DFT results

crystal & symmetry & case & measured & functional & result \\
\hline
hexagonal La$_{2}$O$_{3}$ & P$\bar{3}$m1, no. 164 & Ge incorporated on the La sublattice paired with H in an interstitial position & - & HSE & metastable transition level above valence band (+2/+1) 3.91 eV; metastable transition level below conduction band (+2/+1) 1.39 eV \\
CuGaF$_{6}$ & C2/m, no. 12 & - & - & r²SCAN+rVV10 & electrons per atom (filled shells, Cu 3d) 8.7; band centre from the valence band top (filled shells, Cu 3d) -3.06 eV; electrons per atom (filled shells, Ga 4s) 0.4; band centre from the valence band top (filled shells, Ga 4s) -5.33 eV; electrons per atom (filled shells, Ga 4p) 0.5; band centre from the valence band top (filled shells, Ga 4p) -3.21 eV \\
Rb$_{3}$CuMg$_{2}$Cl$_{9}$ & C2/m, no. 12 & - & - & r²SCAN+rVV10 & energy of formation -1.99 eV per atom \\
thiospinel MnCr$_{2}$S$_{4}$ & - & - & ordered moment = 4.7 μB (for Mn, at 4.2 K, by neutron diffraction), saturation moment per atom = 0.1857 μB (powder, 4.2 K, magnetisation) & r²SCAN & largest atomic moment 4.14 μB; magnetisation 0.54 T; lead of parallel spins over the best other order -5 meV per magnetic atom \\
Ga3Al2Bi5 & C2 & - & - & r²SCAN+D4 & density of states within about 0.4 eV of the Fermi level 0.048 states/eV per atom \\
CaMg$_{6}$ZnO$_{8}$ & P4/mmm, no. 123 & - & - & r²SCAN & rms displacement along one axis at 0 K (Ca) 0.039 Å; rms displacement along one axis at 0 K (Mg) 0.050 Å; rms displacement along one axis at 0 K (Zn) 0.040 Å; rms displacement along one axis at 0 K (O) 0.054 Å \\
V$_{2}$O$_{5}$ & P2$_{1}$/m, no. 11 & ISPIN = 1 & V2O5 (Pmmn): bulk modulus = 50 GPa & r²SCAN+U+rVV10 & bulk modulus 54 GPa \\
Ag$_{9}$InGa$_{2}$ & P4/mmm, no. 123 & - & - & r²SCAN & permittivity at 633 nm (ε1) -22; permittivity at 633 nm (ε2) 6.2 \\